Computed values

HSE06 run on WAl6La4Sr4SiO24 (#99) finished: highest vibration at Γ, without the longitudinal shift, in HSE06 = 939 cm⁻¹, scattering efficiency of the strongest Raman line above 50 cm⁻¹ in HSE06 = 207.8 10⁻⁹ per cm and steradian, scattering efficiency of all the Raman lines above 50 cm⁻¹, longitudinal ones aside, in HSE06 = 350.2 10⁻⁹ per cm and steradian, share of the strongest Raman line in the spectrum's area, in HSE06 = 59 %, frequency of the strongest Raman line in HSE06 = 939 cm⁻¹
HSE06 run on ilmenite-type PbCaO3 finished: highest vibration at Γ, without the longitudinal shift, in HSE06 = 572 cm⁻¹, scattering efficiency of the strongest Raman line above 50 cm⁻¹ in HSE06 = 544.3 10⁻⁹ per cm and steradian, scattering efficiency of all the Raman lines above 50 cm⁻¹, longitudinal ones aside, in HSE06 = 938.9 10⁻⁹ per cm and steradian, share of the strongest Raman line in the spectrum's area, in HSE06 = 58 %, frequency of the strongest Raman line in HSE06 = 572 cm⁻¹
HSE06 run on Hf2Gd2O7 (#227) finished: highest vibration at Γ, without the longitudinal shift, in HSE06 = 795 cm⁻¹, scattering efficiency of the strongest Raman line above 50 cm⁻¹ in HSE06 = 150.6 10⁻⁹ per cm and steradian, scattering efficiency of all the Raman lines above 50 cm⁻¹, longitudinal ones aside, in HSE06 = 246.8 10⁻⁹ per cm and steradian, share of the strongest Raman line in the spectrum's area, in HSE06 = 61 %, frequency of the strongest Raman line in HSE06 = 309 cm⁻¹ [lab value: highest zone-centre phonon = 767 cm⁻¹ (powder, Raman)]
HSE06 run on zircon-type VScO4 finished: highest vibration at Γ, without the longitudinal shift, in HSE06 = 963 cm⁻¹, strength of the strongest infrared line in HSE06 = 3375 km/mol per formula unit, strength per volume of all the infrared lines in HSE06 = 106.80 km/mol per Å³, share of the strongest infrared line in the strength of all, in HSE06 = 45 %, frequency of the strongest infrared line in HSE06 = 795 cm⁻¹ [lab value: highest zone-centre phonon = 914.2 cm⁻¹ (powder, Raman)]